Calculated properties

Ag2Nb3AsS6 (space group Amm2) by r2SCAN meta-GGA -> convex hull distance ΔE_hull 62 meV/atom, energy of cohesion 4.68 eV/atom, DOS at the Fermi level 0.58 per eV per atom, γ_bare 16.4 mJ/(mol K²), mass density 5.47 g cm⁻³
Rh2Y7S2 (space group Imm2, No. 44) by r2SCAN meta-GGA -> convex hull distance ΔE_hull 65 meV/atom, energy of cohesion 5.28 eV/atom, DOS at the Fermi level 0.56 per eV per atom, γ_bare 14.5 mJ/(mol K²), mass density 5.59 g cm⁻³
Zn2Pd4Y3 (space group C2/m, No. 12) by r2SCAN meta-GGA -> convex hull distance ΔE_hull 46 meV/atom, energy of cohesion 4.30 eV/atom, DOS at the Fermi level 0.56 per eV per atom, γ_bare 11.88 mJ/(mol K²), mass density 7.64 g cm⁻³
AlZnNi4Hf2 (space group P-3m1, No. 164) by r2SCAN meta-GGA -> convex hull distance ΔE_hull 5 meV/atom, energy of cohesion 5.09 eV/atom, DOS at the Fermi level 0.65 per eV per atom, γ_bare 12.32 mJ/(mol K²), mass density 10.06 g cm⁻³, ΔE_f with SOC -0.542 eV/atom
PtTa2Se2S4 (space group C2/m, No. 12) by r2SCAN+rVV10 -> convex hull distance ΔE_hull 22 meV/atom, energy of cohesion 5.43 eV/atom, DOS at the Fermi level 0.13 per eV per atom, γ_bare 2.70 mJ/(mol K²), mass density 7.64 g cm⁻³, ΔE_f with SOC -0.922 eV/atom
Ba8Pd3Au2 (space group Cmmm) by r2SCAN meta-GGA -> convex hull distance ΔE_hull 34 meV/atom, energy of cohesion 3.25 eV/atom, DOS at the Fermi level 0.62 per eV per atom, γ_bare 19.1 mJ/(mol K²), mass density 6.24 g cm⁻³, ΔE_f with SOC -0.519 eV/atom
CrNi3Pt4 (space group I4/mmm) by r2SCAN meta-GGA -> convex hull distance ΔE_hull 21 meV/atom, energy of cohesion 5.23 eV/atom, DOS at the Fermi level 0.98 per eV per atom, γ_bare 18.48 mJ/(mol K²), mass density 15.62 g cm⁻³, ΔE_f with SOC -0.196 eV/atom
TaTi2P (space group Cmcm, No. 63) by r2SCAN meta-GGA -> convex hull distance ΔE_hull 26 meV/atom, energy of cohesion 6.03 eV/atom, DOS at the Fermi level 0.64 per eV per atom, γ_bare 6.00 mJ/(mol K²), mass density 8.27 g cm⁻³, ΔE_f with SOC -0.849 eV/atom
Rh4Ni2Sc2C (space group I4/mmm, No. 139) by r2SCAN meta-GGA -> convex hull distance ΔE_hull 0.0 meV/atom, energy of cohesion 5.82 eV/atom, DOS at the Fermi level 0.52 per eV per atom, γ_bare 11.07 mJ/(mol K²), mass density 8.84 g cm⁻³
V3Se4 (space group C2/m, No. 12) by r2SCAN meta-GGA -> convex hull distance ΔE_hull 0.0 meV/atom, energy of cohesion 4.49 eV/atom, DOS at the Fermi level 0.11 per eV per atom, γ_bare 1.75 mJ/(mol K²), mass density 5.73 g cm⁻³
BiZnAu4 (space group P4/mmm, No. 123) by r2SCAN meta-GGA -> convex hull distance ΔE_hull 100 meV/atom, energy of cohesion 2.91 eV/atom, DOS at the Fermi level 0.29 per eV per atom, γ_bare 4.14 mJ/(mol K²), mass density 15.45 g cm⁻³, ΔE_f with SOC 0.017 eV/atom
In3RuBa (space group Pm-3m, No. 221) by r2SCAN meta-GGA -> convex hull distance ΔE_hull 63 meV/atom, energy of cohesion 3.50 eV/atom, DOS at the Fermi level 0.55 per eV per atom, γ_bare 6.55 mJ/(mol K²), mass density 6.94 g cm⁻³
RhCeGe (space group Pnma, No. 62) by r2SCAN meta-GGA -> convex hull distance ΔE_hull 25 meV/atom, energy of cohesion 5.38 eV/atom, DOS at the Fermi level 0.45 per eV per atom, γ_bare 3.18 mJ/(mol K²), mass density 8.96 g cm⁻³
LaAuAs2 (space group Pnma) by r2SCAN meta-GGA -> convex hull distance ΔE_hull 10 meV/atom, energy of cohesion 4.20 eV/atom, DOS at the Fermi level 0.13 per eV per atom, γ_bare 1.20 mJ/(mol K²), mass density 8.83 g cm⁻³, ΔE_f with SOC -0.931 eV/atom
Zn2Ti (space group Fd-3m, No. 227) by r2SCAN meta-GGA -> convex hull distance ΔE_hull 0.0 meV/atom, energy of cohesion 2.83 eV/atom, DOS at the Fermi level 0.41 per eV per atom, γ_bare 2.91 mJ/(mol K²), mass density 6.69 g cm⁻³
Ga4Au6Ca5 (space group Cm, No. 8) by r2SCAN meta-GGA -> convex hull distance ΔE_hull 0.0 meV/atom, energy of cohesion 3.59 eV/atom, DOS at the Fermi level 0.46 per eV per atom, γ_bare 16.1 mJ/(mol K²), mass density 8.53 g cm⁻³, ΔE_f with SOC -0.787 eV/atom
CrCe8S17 (space group C2/m, No. 12) by r2SCAN meta-GGA -> convex hull distance ΔE_hull 18 meV/atom, energy of cohesion 5.28 eV/atom, DOS at the Fermi level 0.44 per eV per atom, γ_bare 27.3 mJ/(mol K²), mass density 4.83 g cm⁻³
CoMnTaTi (space group F-43m, No. 216) by r2SCAN meta-GGA -> convex hull distance ΔE_hull 54 meV/atom, energy of cohesion 5.36 eV/atom, DOS at the Fermi level 0.50 per eV per atom, γ_bare 4.76 mJ/(mol K²), mass density 10.4 g cm⁻³, ΔE_f with SOC -0.221 eV/atom
Pu2CaTl3Te6 (space group C2/m, No. 12) by r2SCAN+rVV10 -> convex hull distance ΔE_hull 18 meV/atom, energy of cohesion 3.69 eV/atom, DOS at the Fermi level 0.35 per eV per atom, γ_bare 9.8 mJ/(mol K²), mass density 7.55 g cm⁻³, ΔE_f with SOC -1.013 eV/atom
Rh3DyB (space group Pm-3m, No. 221) by r2SCAN meta-GGA -> convex hull distance ΔE_hull 0.0 meV/atom, DOS at the Fermi level 0.61 per eV per atom, γ_bare 7.25 mJ/(mol K²), mass density 11.06 g cm⁻³, net moment of the non-4f electrons 0.51 μB per formula unit
YNiCu2 (space group Cmcm) by r2SCAN meta-GGA -> convex hull distance ΔE_hull 42 meV/atom, energy of cohesion 4.37 eV/atom, DOS at the Fermi level 0.46 per eV per atom, γ_bare 4.32 mJ/(mol K²), mass density 7.37 g cm⁻³
Ga2MgBa5 (space group I4/mcm, No. 140) by r2SCAN meta-GGA -> convex hull distance ΔE_hull 20 meV/atom, energy of cohesion 2.45 eV/atom, DOS at the Fermi level 0.74 per eV per atom, γ_bare 13.92 mJ/(mol K²), mass density 3.97 g cm⁻³
Co2KAs2 (space group I4/mmm, No. 139) by r2SCAN meta-GGA -> convex hull distance ΔE_hull 0.0 meV/atom, energy of cohesion 3.58 eV/atom, DOS at the Fermi level 0.36 per eV per atom, γ_bare 4.20 mJ/(mol K²), mass density 5.33 g cm⁻³; vs measured: Sommerfeld coefficient 6.9 mJ/(mol K²) (below 5 K, from the heat capacity, on a single crystal)
CuPdF5 (space group C2/c) by r2SCAN+rVV10 -> convex hull distance ΔE_hull 101 meV/atom, energy of cohesion 3.41 eV/atom, DOS at the Fermi level 0.16 per eV per atom, γ_bare 2.73 mJ/(mol K²), mass density 5.09 g cm⁻³
VCaOSe2 (space group C2/m, No. 12) by r2SCAN meta-GGA -> convex hull distance ΔE_hull 98 meV/atom, energy of cohesion 4.82 eV/atom, DOS at the Fermi level 0.14 per eV per atom, γ_bare 1.60 mJ/(mol K²), mass density 4.83 g cm⁻³
NbCo4Ga (space group F-43m) by r2SCAN meta-GGA -> convex hull distance ΔE_hull 166 meV/atom, energy of cohesion 4.76 eV/atom, DOS at the Fermi level 0.89 per eV per atom, γ_bare 12.54 mJ/(mol K²), mass density 8.83 g cm⁻³
Pt2Ir4Rh3 (space group C2/m, No. 12) by r2SCAN meta-GGA -> convex hull distance ΔE_hull 26 meV/atom, energy of cohesion 6.25 eV/atom, DOS at the Fermi level 1.15 per eV per atom, γ_bare 24.39 mJ/(mol K²), mass density 18.97 g cm⁻³, ΔE_f with SOC -0.016 eV/atom
Au4In3Sn (space group I4/mmm) by r2SCAN meta-GGA -> convex hull distance ΔE_hull 64 meV/atom, energy of cohesion 3.20 eV/atom, DOS at the Fermi level 0.37 per eV per atom, γ_bare 7.04 mJ/(mol K²), mass density 11.31 g cm⁻³, ΔE_f with SOC -0.178 eV/atom
Cu2Ti3VP6O24 (space group P1, No. 1) by r2SCAN+U -> convex hull distance ΔE_hull 11 meV/atom, DOS at the Fermi level 0.23 per eV per atom, γ_bare 19.4 mJ/(mol K²), mass density 3.33 g cm⁻³
SnCoSc (space group P4/nmm, No. 129) by r2SCAN meta-GGA -> convex hull distance ΔE_hull 15 meV/atom, energy of cohesion 4.46 eV/atom, DOS at the Fermi level 0.52 per eV per atom, γ_bare 3.63 mJ/(mol K²), mass density 6.40 g cm⁻³, ΔE_f with SOC -0.460 eV/atom
V2Ni9Zn (space group P4/mmm) by r2SCAN meta-GGA -> convex hull distance ΔE_hull 4 meV/atom, energy of cohesion 4.60 eV/atom, DOS at the Fermi level 0.21 per eV per atom, γ_bare 6.0 mJ/(mol K²), mass density 8.85 g cm⁻³
BiAu10Sr (space group Pmmm, No. 47) by r2SCAN meta-GGA -> convex hull distance ΔE_hull 30 meV/atom, energy of cohesion 3.41 eV/atom, DOS at the Fermi level 0.32 per eV per atom, γ_bare 9.1 mJ/(mol K²), mass density 14.9 g cm⁻³, ΔE_f with SOC -0.219 eV/atom